Computed values

Within r2SCAN+rVV10 with HSE06 band edges, Nb_W in W2MoSe2S4 in P-6m2 (in the growth limit that most favours this defect) is found to have a formation energy with Fermi level at valence band top (charge 0) of 0.24 eV and a formation energy with Fermi level at valence band top (charge -1) of 0.35 eV.

Ga6AlP6As in R3m (under 3 GPa pressure) was studied in HSE06 hybrid DFT, where its change in volume equals -3.075 %.

Within r2SCAN+rVV10, the thallium copper protactinium telluride TlCuPaTe3 in Cmcm is found to have a magnetic moment of 0.0 μB per atom.

R-3 CaSnO3(10-14) on P63/mmc LaSeF(10-12) was studied in r2SCAN+rVV10, where its work of separation equals 1.35 J/m², its shortest distance across equals 2.20 Å and its interface dipole equals -0.03 eV.

Within r2SCAN, of the electrons alone, at long wavelengths, neodymium oxyselenide in P-3m1 is found to have a birefringence of 0.015 and a refractive index of 2.281.

Tl2CaCl3F in Immm was studied in HSE06 hybrid DFT, where its calculated least direct gap equals 4.03 eV, its calculated band gap with spin-orbit coupling equals 3.71 eV and its calculated least direct gap with spin-orbit coupling equals 3.78 eV.

a SrAu2SiSe4(010) slab in I222 (film thickness 19.3 Å) was studied in HISS, where its surface electron affinity equals 3.7 eV.

SrHf(AsO4)2 in C2/m was studied in r2SCAN meta-GGA, where its bulk over shear modulus equals 1.51, its longitudinal sound speed equals 4.62 km/s, its transverse sound speed equals 2.74 km/s, its mean sound speed equals 3.04 km/s, its Debye temperature equals 368 K and its minimum lattice thermal conductivity equals 0.93 W/(m K).

Ag3NbTe2S2 in Cmm2 (temp. 300 K) was studied in r2SCAN+rVV10, where its frequency below which heat is carried in 100 nm grains (50%) equals 26 cm-1 and its frequency below which heat is carried in 100 nm grains (90%) equals 52 cm-1.

TlLaGeSe4 in Pbca was studied in r2SCAN+rVV10, where its energy above hull equals 0.0 meV/atom, its cohesive energy equals 4.20 eV/atom, its density equals 6.18 g/cm³ and its formation energy with spin-orbit coupling equals -1.111 eV/atom.

Within HSE06 hybrid DFT, Zn4PSeSBr in I-4 is found to have a calculated least direct gap of 2.74 eV and a calculated band gap with spin-orbit coupling of 2.67 eV.

the barium yttrium gold telluride BaYAuTe3 in Cmcm was studied in r2SCAN+rVV10, where its energy above hull equals 0.0 meV/atom, its cohesive energy equals 4.44 eV/atom, its density equals 7.06 g/cm³ and its formation energy with spin-orbit coupling equals -1.443 eV/atom.

Within HSE06 hybrid DFT, Ca_La in LaAlB2O6 in R-3 (1 in every 4 substituted) is found to have a calculated widest gap near the Fermi level of 6.939 eV, a calculated gap between filled and empty levels of 0.000 eV, a net spin moment of the cell of 1 μB and a largest spin moment on one atom of 0.069 μB.

Within r2SCAN meta-GGA, In2Ga2PSb3 in P3m1 is found to have a lowest optical phonon at the zone centre (negative if imaginary) of 28.99 cm⁻¹.

Zn2Hg3S2Te3 in Imm2 (under 6 GPa pressure) was studied in PET-OMAD-S (machine-learned potential), where its volume equals 21 Å³ per atom.

Within r2SCAN meta-GGA, ruthenium dioxide in Pbcn is found to have a volume of 10 Å³ per atom. Measurements on RuO2 (P42/mnm) find a volume of 10.45 Å³/atom (diffraction).

MgPd5Zn6 in Immm was studied in r2SCAN meta-GGA, where its formation energy equals -0.5 eV per atom.

Within r2SCAN+rVV10, amorphous Al50Ti32Ta18 oxide (remark: a learned potential made the glass) is found to have a density of 4.590 g/cm³, a Young's modulus of 130.972 GPa, a mean coordination of the cations of 5.156, a mean bond length of 1.890 Å and a formation energy of -3.196 eV/atom.

The (11-23) facet of iron silicide Fe8Si in R-3 was studied in r2SCAN meta-GGA, where its surface energy equals 2.6 J/m².

AgAu2InSn2 intermetallic in P-4m2 was studied in WC, where its formation energy equals -0.1 eV per atom.

YSc4GaN6 in Pmmm was studied in PET-OMAD-S+D3(BJ) (machine-learned potential), where its lowest optical phonon at the zone centre (negative if imaginary) equals 28.04 cm⁻¹.

Within r2SCAN meta-GGA, a (110) film of Ti4AgZn intermetallic (approximately 8 Å thick, with Cu on the outermost Ag sites) is found to have a density of states within about 0.2 eV of the Fermi level of 0.769 states/eV per atom, a spin polarisation near the Fermi level of 28.67 % and a largest spin moment on one atom of 1.141 μB.

Within HSE06+D3, the potassium barium antimonide K2BaSb2 in R-3m is found to have a magnetic moment of 0.0 μB per atom.

the thallium barium plutonium oxide TlBa2PuO6 in C2/m was studied in r2SCAN meta-GGA, where its electron effective mass equals 3.20 electron masses.